Compound; Symmetry; System; observed; Functional; Remark; Result
Hf2PdIr; Fm-3m; -; -; DFT-PBEsol; -; incompressibility 196 GPa
InGa3PSb2As; Pmm2; -2% uniaxial strain along [001]; -; DFT (r2SCAN); -; lowest Γ-point phonon frequency excluding acoustic modes (imaginary reported as negative) 57.41 1/cm
C15 ScAl2; Fd-3m; -; a = 7.579 Å (MgCu2 type); r²SCAN0; -; unit-cell parameter a 7.544 Å
CrUSe3; Pnma; -; -; DFT (r2SCAN); -; "single-axis rms displacement u_rms (Cr, 298 K) 0.094 Å; single-axis rms displacement u_rms (U, 298 K) 0.098 Å; single-axis rms displacement u_rms (Se, 298 K) 0.095 Å"
CaAgBiF6; P4_2nm; -; -; r²SCAN shifted to the HSE06 gap+SOC; -; "direct absorption onset at α = 1 μm⁻¹ 4.55 eV; calculated absorption edge offset above Eg 0.04 eV; direct absorption coefficient at 589 nm 0.00 per μm; ideal solar cell efficiency for a 0.5 μm thick absorber with direct absorption only 0.0 %"
Ti2FeNi; P4/mmm; -; -; DFT (r2SCAN); -; "μ_Ti -0.43 μ_B; μ_Fe 1.63 μ_B; μ_Ni 0.11 μ_B"
PbSc2SnO6; R3; -; -; vdW-DF3-opt2; -; calculated E_gap 2.27 eV
rock-salt silver monofluoride; Fm-3m; -; density 7.076 g/cm³ (rock salt (B1)), cohesive energy 136 kcal/mol (six-coordinate structure); DFT (r2SCAN); -; "mass density 7.07 g/cc; energy relative to competing phases 20 meV atom⁻¹; atomisation energy per atom 3.00 eV/atom; density of states at the Fermi level 0.05 per eV per atom"
KCd2Zn2P3; R-3m; -; -; DFT (r2SCAN); -; "phosphorus 3p occupation number per atom 4.7; phosphorus 3p band centre (filled states only, Fermi level at zero) -2.71 eV"
selenium(IV) oxide (SeO2); Pmc2_1; -; -; r²SCAN+D3(BJ); -; optical transition energy (median) 7.241 eV
Y5ZrAs6; C2/m; -; -; DFT (r2SCAN); -; "absorption cross section per particle volume (C_abs/V) for a small sphere immersed in water, 400 to 700 nm 12 μm²/μm³; absorption cross section per particle volume (C_abs/V) for a small sphere immersed in water, 700 to 1350 nm 4.7 μm²/μm³"
NbS2; P-6m2; -; -; DFT (LDA); -; mean density of states in a window of roughly ±0.4 eV centred on EF 0.720 states/eV per atom
MgCd2Se3; Imm2; -; -; r²SCAN+SOC; -; "spin-orbit splitting energy Δ0 of the valence band 0.36 eV; valence-band spin splitting 0.00 meV; valence-band spin-splitting coefficient α 0.06 eV Å; CB spin splitting 0.00 meV"
NbRhSi; Pnma; -; -; HSE06+SOC; -; "intrinsic Seebeck coefficient along the c axis at 300 K 10 μV K⁻¹; intrinsic Seebeck coefficient along the c axis at 600 K 10 μV K⁻¹; intrinsic Seebeck coefficient along the c axis at 900 K 9 μV K⁻¹"
Cs2Mg2Te3; C2/m; -; -; r²SCAN+rVV10; -; "minimum magnesium–tellurium bond distance d_min 2.69 Å; minimum cesium–tellurium bond distance d_min 3.70 Å"
Sm3NiGaS7; P63; -; -; DFT (r2SCAN); -; "sulfur 3p occupation number per atom 4.7; band center ε_3p − E_VBM of occupied S states -2.36 eV"
Pd5Pt3Si4; I-42m; -; -; TM; -; formation energy per atom -0.66 eV/atom
zirconium(I) chloride (ZrCl); P-3m1; -; -; r²SCAN+rVV10; -; "avg. Bader charge (Zr) 0.73 e; avg. Bader charge (Cl) -0.73 e"
BiV3O9; C222_1; -; -; DFT (r2SCAN); -; "pressure coefficient dω/dp of the highest optical phonon 3.5 cm-1/GPa; −d ln ω_max/d ln V 0.13; bulk modulus of elasticity 38 GPa"
Sr2AgPdNi2Au6; C2; -; -; MACE-MPA-0 (machine-learned potential); -; "S-wave velocity of the polycrystalline material 1.714 km/s; Debye temperature from elastic constants 209.8 K"
Ca2W3O8; Cm; -; -; r²SCAN+U; -; "phonon cutoff frequency 777 1/cm; highest LO phonon frequency at Γ 777 1/cm; first moment of the normalized phonon density of states 371 1/cm; ΘD from the first moment of the phonon DOS 712 K; maximum phonon gap width Δω_max 0 1/cm; zero-point vibrational energy 69.1 meV atom⁻¹"
Mn2V3O8; C2/m; -; -; hybrid DFT (HSE06); -; calculated smallest direct gap 2.30 eV
LiBaScS3; Cmcm; -; -; DD-r²SCANH with spin-orbit coupling; -; difference between the lowest direct and fundamental band gaps (E_dir − Eg) in DD-r2SCANH 0.26 eV
LiMg2RuH7; P6_3/mmc; -; -; DFT (r2SCAN); -; average electron effective mass 0.79 mₑ
ScZnGa2; Cmcm; -; -; DFT (r2SCAN); -; "reflectivity (450 nm) 55 %; reflectivity (550 nm) 54 %; reflectivity (633 nm) 55 %; reflectivity (650 nm) 56 %"
Pd5AlI2; I4/mmm; -; density 8.405 g/cm³ (single crystal, X-ray density, X-ray diffraction); r²SCAN+rVV10; -; "modulus of elasticity in shear 26.3 GPa; elastic modulus (E) 64.9 GPa; transverse contraction ratio 0.23; mass density 8.33 g/cc; bulk modulus under hydrostatic loading 38.3 GPa; universal elastic anisotropy (AU) 0.72"
dysprosium(III) oxide (Dy2O3); Ia-3; Cl incorporated on the O sublattice (Cl_O), in the growth limit that most favours this defect; -; r²SCAN with HSE06 band edges; further charges may be stable; "E_f(q = +1, EF = E_VBM) -2.74 eV; E_f(q = -1, EF = E_VBM) 7.46 eV"
h-boron nitride; P6_3/mmc; uniaxial [11-20] strain of -0.5%; unstrained BN (P63/mmc): volume 9.04 Å³/atom (diffraction); GFN1-xTB (tight binding); -; average volume per atom 9.3 Å³/atom
Cu4CrFeSi2Se8; Amm2; -; -; MACE-MPA-0 (machine-learned potential); -; "S-wave velocity of the polycrystalline material 1.959 km/s; Debye temperature from elastic constants 234.9 K"
FeIr4Zn2Ge; P4/mmm; -; -; DFT (r2SCAN); -; "C11 402 GPa; C12 155 GPa; C13 192 GPa; C33 360 GPa; C44 118 GPa; C66 80.9 GPa"
Ni13Cu3; Amm2; Li substituting for Ni (site 2 of 7), 1 in 26; -; DFT (r2SCAN); -; substitutional energy 0.17 eV
Sr2VS4; P2_1/m; -; -; r²SCAN+rVV10; -; "V-site Vzz 7.40 ×10²¹ V/m²; V quadrupolar asymmetry parameter ηQ 0.34; magnitude of CQ(V) 9.30 MHz; frequency of the uppermost V NQR line 1.97 MHz"